We ran HSE06 on HfTi2Ga4 in Immm, No. 71 (4 GPa) and found that its calculated E_gap is 0.00 eV.

We ran r2SCAN with spin–orbit coupling on electrons in Ca3W2N6 in I4/mmm (remark: The undoped crystal's own electrons and holes change the coefficient by 10 μV/K or more up to 10²⁰ per cm³ at 300 K, up to 10²¹ at 600 K and up to 10²¹ at 900 K, and the second set's often at heavier doping and lower temperature too. Those values, of which some even have their sign reversed, hang on the overlap, and on giving electrons and holes the same relaxation time. r2SCAN can close a real gap. HSE06 gives these bands no gap) and found that its peak thermoelectric power factor per relaxation time at 600 K is 0.22 ×10¹⁰ W/(m K² s) and its peak thermoelectric power factor per relaxation time at 900 K is 0.78 ×10¹⁰ W/(m K² s).

We ran r2SCAN on the (001) surface of Gd2Mo2C3 in C2/m, No. 12 (terminated by Mo over C) and found that its perpendicular relaxation of the outermost molybdenum atoms away from the slab's central plane is -0.13 Å.

We ran r2SCAN on CeRuIn2 in Cmcm, No. 63 and found that its unscreened Drude plasma energy is 2.29 eV, its lowest principal unscreened plasma frequency is 1.72 eV, its lowest plasmon excitation energy is 12.28 eV, its opaque-surface solar absorptance α_sol is 48 %, its T_vis of a 10 nm film is 23 % and its width of the photon-energy range with hyperbolic dispersion is 0.00 eV.

We ran r2SCAN+U on MnSiO3 (manganese(II) metasilicate) in C2/c, No. 15 and found that its Δa/a (%) per 1% ΔV/V is 0.44, its relative change in lattice constant b (%) for a volume expansion of 1% is 0.42 and its per cent change in c-axis length for a unit-cell volume change of 1 per cent is 0.37.

When Mg3Hf2TiIr3Ga3 in Imm2, No. 44 is calculated with PBEsol, the bulk modulus is 157 GPa.

When CaS3 (calcium trisulfide) in Aea2, No. 41 is calculated with HSE06, the conduction-band effective mass is 0.74 m_0.

When Ti3PtSi4 in Pm (+0.75% uniaxial strain along [001]) is calculated with r2SCAN, the lattice constant a is 4.912 Å, the lattice constant b is 3.702 Å, the cell length c is 6.508 Å, the ρ_calc is 6.329 g/cm³, the mean nearest-neighbor separation is 2.463 Å and the shortest Si nearest-neighbour distance is 2.419 Å.

We ran r2SCAN on Sr2BeP2 in Cmc2_1, No. 36 and found that its Be–P nearest-neighbor distance is 2.13 Å and its Sr–P nearest-neighbor distance is 3.02 Å.

When TiSeO in P31 is calculated with PBEsol, the bulk modulus is 15 GPa.

When HfCuAs2 in P4/nmm, No. 129 is calculated with r2SCAN, the density of electronic states at εF is 0.36 per eV per atom.

When delta-hafnium(III) nitride is calculated with r2SCAN, the mean atomic volume is 11.6 A^3/atom. As measured, it has a volume of 11.53 Å³/atom (diffraction).